First-principles data

With DFT (r2SCAN), we obtain for Ba2RhTaO6 (space group Fm-3m) (remark: without LO-TO splitting) a highest-frequency Γ mode without LO–TO splitting of 805 cm⁻¹.
With DFT (r2SCAN), we obtain for Cr1 S4 Ti1 Zn1 (space group Imma, No. 74) (remark: without LO-TO splitting) a highest-frequency Γ mode without LO–TO splitting of 392 cm⁻¹.
Calculations on Br6 Cs2 In1 Rb3 (space group C2/m, No. 12) with r2SCAN+rVV10 (remark: has imaginary modes; without LO-TO splitting) yield a highest-frequency Γ mode without LO–TO splitting of 103 cm⁻¹.
Calculations on Cl6 K1 V1 (space group C2/c, No. 15) with r2SCAN+rVV10 (remark: without LO-TO splitting) yield a highest-frequency Γ mode without LO–TO splitting of 387 cm⁻¹.
Calculations on W3Se2Te4 (space group P-6m2) (-2.4% uniaxial strain along [0001]) with r2SCAN+rVV10 (remark: without LO-TO splitting) yield a highest-frequency Γ mode without LO–TO splitting of 293 cm⁻¹.
With DFT-PBEsol, we obtain for Al9 Cu1 Mo2 (space group P312, No. 149) (remark: without LO-TO splitting) a highest-frequency Γ mode without LO–TO splitting of 392 cm⁻¹.
With DFT (r2SCAN), we obtain for Ag2 Cu2 In1 Sn1 (space group I4mm, No. 107) (in the unit cell of Pd2Cu2InSn) (remark: without LO-TO splitting) a highest-frequency Γ mode without LO–TO splitting of 214 cm⁻¹.
Calculations on Si2 W1 Zr3 (space group Fmm2, No. 42) with DFT-PBEsol (remark: without LO-TO splitting) yield a highest-frequency Γ mode without LO–TO splitting of 393 cm⁻¹.
With PET-MAD-S 1.6 (machine-learned potential), we obtain for Cd4HgSSe4 (space group R3m) (+0.8% biaxial strain in the (0001) plane) (remark: without LO-TO splitting) a highest-frequency Γ mode without LO–TO splitting of 268 cm⁻¹.
With DFT-PBEsol, we obtain for Au1 Ga1 S1 Se1 (space group I212121, No. 24) (in the unit cell of AgGaSSe) (remark: without LO-TO splitting) a highest-frequency Γ mode without LO–TO splitting of 321 cm⁻¹.
Calculations on C6 Mo3 Si2 Ti1 (space group P3m1, No. 156) (uniaxial ε_[0001] = +1.5%, ε_⊥ = 0) with DFT-PBEsol (remark: without LO-TO splitting) yield a highest-frequency Γ mode without LO–TO splitting of 739 cm⁻¹.
With DFT-PBEsol, we obtain for F6 Ge1 Li1 Rb1 (space group P312, No. 149) (sheared by +3.6% between the [0001] and [1-100] axes) (remark: without LO-TO splitting) a highest-frequency Γ mode without LO–TO splitting of 586 cm⁻¹.
Calculations on As2 Ba1 Zn2 (space group P-3m1, No. 164) with DFT (r2SCAN) (remark: without LO-TO splitting) yield a highest-frequency Γ mode without LO–TO splitting of 187 cm⁻¹.
Calculations on Cd1 S3 Se1 Zn3 (space group P3m1, No. 156) with Stillinger-Weber (force field) (remark: without LO-TO splitting) yield a highest-frequency Γ mode without LO–TO splitting of 453 cm⁻¹.
With r2SCAN+U, we obtain for P2-NaCoO2 (space group P63/mmc, No. 194) (remark: without LO-TO splitting) a highest-frequency Γ mode without LO–TO splitting of 666 cm⁻¹. Experiment gives NaCoO2 (R-3m) a highest zone-centre phonon of 586 cm⁻¹ (powder, Raman scattering).
With DFT (r2SCAN), we obtain for B3 MgSe (external pressure of 0.5 GPa) (remark: without LO-TO splitting) a highest-frequency Γ mode without LO–TO splitting of 278 cm⁻¹.